Compound	Symmetry	Functional	Result	measured
Al₄PdNiCo₂	R3̄m	r2SCAN with spin–orbit coupling	orbital moment of Ni for c-axis magnetisation 0.013 μ_B; orbital moment of Pd for c-axis magnetisation 0.005 μ_B; nickel orbital moment m_orb for S ∥ a 0.013 μ_B; palladium orbital moment m_orb for S ∥ a 0.006 μ_B	-
perovskite TaKO₃	-	revPBE	cell parameter a 4.047 angstrom	a = 3.984 Å (X-ray powder diffraction)
Ga₃La₂Ge	Fmmm	r2SCAN meta-GGA	g(E_F) 0.36 per eV per atom	-
Al₆Zn₂La	P4/mmm	r2SCAN meta-GGA	intensity reflection coefficient at 450 nm 77 %; intensity reflection coefficient at 550 nm 77 %; intensity reflection coefficient at 633 nm 73 %; intensity reflection coefficient at 650 nm 73 %	-
CuMn3Br8	C2/m	r2SCAN+U+rVV10	highest spin moment in any atom-centred sphere 4.54 μ_B	-
PdCa₂Si₃	Fmmm	r2SCAN meta-GGA	g(E_F) 0.34 per eV per atom	-
Na3GdBr6	P21/c	r2SCAN+rVV10	E_hull 19 meV per atom; cohesive energy 3.57 eV/atom; density 4.05 g/cm^3	-
RhMg₁₁Y	C2/m	r2SCAN meta-GGA	zz component of the Y electric-field-gradient tensor in its principal axis system -1.72 ×10²¹ V/m²; asymmetry parameter η of the Y EFG tensor 0.45; zz component of the Rh electric-field-gradient tensor in its principal axis system -1.36 ×10²¹ V/m²; asymmetry parameter η of the Rh EFG tensor 0.33	-
FeLaGe₃	I4mm	r2SCAN with spin–orbit coupling	magnetocrystalline anisotropy K -0.15 MJ/m³; spin magnetization 0.14 T	-
CoYC	Pmmm	r2SCAN meta-GGA	elastic shear modulus 66 GPa; Young's modulus of elasticity 170 GPa	-
Sb₂OF₈	C2/c	r2SCAN+rVV10	E_f -2.3 eV/atom	-
CoRuF6	P1	r2SCAN+U	net spin moment 0.0 μB per atom	-
Cu2RhGa	P4/mmm	r2SCAN meta-GGA	elastic shear modulus 76.7 GPa; Young's modulus of elasticity 202 GPa; Poisson coefficient 0.32; density 9.84 g/cm^3; bulk modulus (K) 182 GPa; A^U 0.91	-
SrCu3Ge	P4/nmm	r2SCAN meta-GGA	perceptual lightness L* 83; color coordinate a* -3; colour coordinate b* 8; C* 8	-
Cu3Ag2Zn4	C2/m	r2SCAN meta-GGA	intensity reflection coefficient at 450 nm 56 %; intensity reflection coefficient at 550 nm 66 %; intensity reflection coefficient at 633 nm 81 %; intensity reflection coefficient at 650 nm 85 %	-
PbCd₂S₃	P6₃mc	HSE06 hybrid DFT	theoretical E_g (direct) 2.417 eV	-